Laboratory data

compound & method & unit-cell volume \\
\hline
C10H6Br2CuI4N2 (P-1, 25 atoms per cell, 293 K, diffraction) & experiment & 454.4 Å³, or 18.18 Å³ per atom \\
Sr3MgPtO6 (K4CdCl6 type, R-3c, hexagonal axes, Z = 6, powder, X-ray Rietveld refinement) & experiment & 896.2 Å³, or 13.58 Å³ per atom \\
LiNbO3 (R3c, hexagonal axes, 30 atoms per cell, 298 K) & experiment & 318.5 Å³, or 10.62 Å³ per atom \\
ThOSe (PbFCl type, P4/nmm, 6 atoms per cell, X-ray diffraction) & experiment & 114.4 Å³, or 19.07 Å³ per atom \\